Simulation summary

Compound & Symmetry & System & Theory & Remark & Result & observed \\
\hline
InGa5Al2P2As6 & Fmm2 & biaxially strained by -4.5% in the (001) plane, cell otherwise fixed & DFT-HSE06 & - & calculated lowest direct band-gap energy E_dir 1.893 eV & - \\
Pb3SnMgTe5 & R3m & ε_[11-20] = -2%, uniaxial & N12-SX & - & calculated lowest direct band-gap energy E_dir 1.023 eV & - \\
CdAlPS & R3m & - & DFT-PBEsol & - & calculated lowest direct band-gap energy E_dir 1.784 eV & - \\
MgGeZnSe3 & P3m1 & on the lattice of MgSnZnSe3 & DFT-HSE06 & - & calculated lowest direct band-gap energy E_dir 1.627 eV & - \\
Y2ScGaN4 & Pmmm & - & DFT-PBEsol & - & calculated lowest direct band-gap energy E_dir 0.390 eV & - \\
Li2BaGeO4 & I-42m & - & DFT-HSE06 & - & calculated lowest direct band-gap energy E_dir 5.723 eV & - \\
Ga3Al2P4As & R3m & - & sX-LDA & - & calculated lowest direct band-gap energy E_dir 2.066 eV & - \\
Cs2Cd2SnTe4 & C2/m & - & DD-RSH-CAM & - & calculated lowest direct band-gap energy E_dir 2.152 eV & - \\
double perovskite Ba2MgMoO6 & - & - & DFT-PBEsol & - & calculated lowest direct band-gap energy E_dir 2.182 eV & band gap 2.7 eV (powder, diffuse reflectance) \\
ordered LaP0.5As0.5 & P4/mmm & - & DFT-HSE06 & doubtful: the gap is so narrow that the bands may be crossed or inverted & calculated lowest direct band-gap energy E_dir 0.077 eV & - \\
In2Ga2PAs3 & P3m1 & at 6 GPa & DFT-HSE06 & - & calculated lowest direct band-gap energy E_dir 0.847 eV & - \\
MgAu2SiS2Se2 & C2 & - & DFT-r2SCAN & - & calculated lowest direct band-gap energy E_dir 2.650 eV & - \\
Sc2InN3 & P-3m1 & -2.4% biaxial strain in the (0001) plane & PBE0 & - & calculated lowest direct band-gap energy E_dir 3.853 eV & - \\
C2F3N & P21/c & at 1.5 GPa & r2SCAN+D3(BJ) & - & calculated lowest direct band-gap energy E_dir 7.356 eV & - \\
Ba5SrTi4O14 & Amm2 & ε_[001] = +1%, uniaxial & DFT-HSE06 & - & calculated lowest direct band-gap energy E_dir 3.376 eV & - \\
LuAlCO & R-3m & - & RS-DDH & - & calculated lowest direct band-gap energy E_dir 2.295 eV & - \\
Li7TaO6 & R3 & +0.75% shear strain between [0001] and [11-20] & DSH & - & calculated lowest direct band-gap energy E_dir 8.013 eV; 50th-percentile optical transition energy 13.10 eV & - \\
Na2Pd3O4 & Immm & - & DFT-r2SCAN & - & calculated lowest direct band-gap energy E_dir 0.556 eV & - \\
Mg2SnSi2O8 & C2/m & - & DFT-r2SCAN & - & calculated lowest direct band-gap energy E_dir 4.635 eV & - \\
Sn4Pb2STe5 & P3m1 & ε_[11-20] = -3%, uniaxial & PBE0 & - & calculated lowest direct band-gap energy E_dir 1.136 eV & - \\
CN6O & Pnma & +2.25% biaxial strain in the (001) plane & HSE06+D3(BJ) & - & calculated lowest direct band-gap energy E_dir 4.916 eV & - \\
K2HgTe2 (110) surface & C2/m & 14.6 Å thick & HISS & - & calculated lowest direct band-gap energy E_dir 2.756 eV & - \\
In2NP & P3m1 & at 1 GPa & PBE0 & - & calculated lowest direct band-gap energy E_dir 0.414 eV & - \\
Bi2Te2Se & P21/m & (010) surface, 6.5 Å film & DFT-HSE06 & doubtful: the cell's symmetry or starting geometry may have kept it from a lower structure & calculated lowest direct band-gap energy E_dir 1.022 eV & bulk Bi2Te2Se (R-3m): band gap 0.29 eV (maximum of Bi2Te3-Bi2Se3 solid solutions, near this composition) \\
ScNbO4 & P-4m2 & on the lattice of YNbO4 & DFT-HSE06 & - & calculated lowest direct band-gap energy E_dir 3.339 eV & unstrained ScNbO4 (monoclinic wolframite-type, P2/c): band gap 4.8 eV (powder, UV-vis diffuse reflectance) \\
GaP & R-3m & - & DFT (LDA) & - & calculated lowest direct band-gap energy E_dir 1.093 eV & GaP (F-43m): smallest direct gap 2.9 eV (0 K) \\
ZnIn2SnN4 & I-4 & - & DFT-r2SCAN & doubtful: the gap is so narrow that the bands may be crossed or inverted & calculated lowest direct band-gap energy E_dir 0.090 eV & - \\
BaYLiTe3 & P21/m & in the unit cell of BaYLiSe3 & B1WC & - & calculated lowest direct band-gap energy E_dir 1.131 eV & - \\
Zn2AsBr & I-42d & - & r2SCAN+rVV10 & - & calculated lowest direct band-gap energy E_dir 1.780 eV & - \\
AgH2OCl & Pmma & -2% biaxial strain in the (001) plane & DFT-HSE06 & - & calculated lowest direct band-gap energy E_dir 2.950 eV; 50th-percentile optical transition energy 10.38 eV & - \\
Ba2SrSO6 & Fm-3m & at 4.5 GPa & DFT (LDA) & - & calculated lowest direct band-gap energy E_dir 3.747 eV & - \\
Al4P2AsSb & R3m & ε_biax = +1.5% in the (0001) plane & DFT-PBEsol & - & calculated lowest direct band-gap energy E_dir 0.591 eV & - \\